{"formula": "rhombohedral ordered Zn0.5Hg0.5TiO3", "sg": "R3", "case": "+1.2% strain applied along the [0001] axis", "xc": "SCAN+rVV10", "V/N [Å^3/atom]": 11}
{"formula": "orthorhombic HgS", "sg": "Pmmn", "xc": "r2SCAN", "V/N [Å^3/atom]": 28, "lab value": "HgS (F-43m): volume 25.05 Å³/atom (diffraction)"}
{"formula": "C15H15F2N3O4S", "sg": "P-1", "xc": "r²SCAN+rVV10", "V/N [Å^3/atom]": 10}
{"formula": "triclinic CuMnF6", "sg": "P-1", "xc": "r²SCAN+U", "V/N [Å^3/atom]": 12}
{"formula": "tetragonal Ba2CaAg3Sb4", "sg": "P-4m2", "xc": "r²SCAN+rVV10", "V/N [Å^3/atom]": 29}
{"formula": "rhombohedral Y7CoI12", "sg": "R-3", "xc": "r²SCAN+rVV10", "V/N [Å^3/atom]": 36}
{"formula": "tetragonal Ca2Pd5Ge2", "sg": "P4/mmm", "xc": "r2SCAN", "V/N [Å^3/atom]": 18}
{"formula": "triclinic Ag2PbNpCl8", "sg": "P-1", "xc": "r²SCAN+rVV10", "V/N [Å^3/atom]": 27}
{"formula": "rhombohedral LaFeNi2", "sg": "R-3m", "xc": "r2SCAN", "V/N [Å^3/atom]": 18}
{"formula": "hexagonal ordered Rb0.5K0.5BaSb", "sg": "P-6m2", "xc": "PBEsol", "V/N [Å^3/atom]": 38}
{"formula": "orthorhombic LaZnAl", "sg": "Imm2", "case": "(001)-plane biaxial strain: +1%", "xc": "HSE06", "V/N [Å^3/atom]": 24}
{"formula": "trigonal CaZrSeO6", "sg": "P312", "case": "(11-20)-plane biaxial strain: -1.6%", "xc": "PBEsol", "V/N [Å^3/atom]": 13}
{"formula": "tetragonal SrCo2Ge2", "sg": "I4/mmm", "xc": "HSE06", "V/N [Å^3/atom]": 17}
{"formula": "NbWGe", "sg": "P-62m", "xc": "PBEsol", "V/N [Å^3/atom]": 16}
{"formula": "rhombohedral Na4CaP14", "sg": "R-3", "xc": "HSE06", "V/N [Å^3/atom]": 27}
{"formula": "LiC2HO2", "sg": "P-1", "case": "+1.5% uniaxial strain along [100]", "xc": "PET-MAD-S 1.6 (machine-learned potential)", "V/N [Å^3/atom]": 10, "lab value": "unstrained LiC2HO2 (P-1): volume 9.79 Å³/atom (120 K, diffraction)"}